Q: What does r2SCAN+rVV10 give for BaSrMgSb2 in Cmc2_1?
A: The mean atomic volume is 35.4 Å3/atom.

Q: What does r2SCAN+rVV10 give for Ag2Nb2S5 in Pmc2_1?
A: The mean atomic volume is 18.6 Å3/atom.

Task: estimate the r2SCAN+rVV10 result for CsK3Na2Sb2 in P3m1.
Answer: mean atomic volume 39.0 Å3/atom

Q: What does r2SCAN give for CoSnO3 in R-3?
A: The mean atomic volume is 11.3 Å3/atom.

Task: estimate the BLYP result for NaIn2Cl3 in Immm (remark: doubtful: it relaxed to a cell whose proportions differ from the given one's by over 8%).
Answer: mean atomic volume 32.4 Å3/atom

Q: What does r2SCAN+rVV10 give for ordered Ta5Te0.5Se1.5 in P4mm?
A: The mean atomic volume is 19.3 Å3/atom.

Q: What does PBEsol give for B4P3Sb in Amm2 (+1.5% uniaxial strain along [001])?
A: The mean atomic volume is 13.2 Å3/atom.

Task: estimate the r2SCAN result for C13H11Br2N2Sb in Cm (+0.8% biaxial strain in the (001) plane).
Answer: mean atomic volume 13.2 Å3/atom
When unstrained C13H11Br2N2Sb (Cm) is measured, the volume is 12.23 Å³/atom (120 K, diffraction).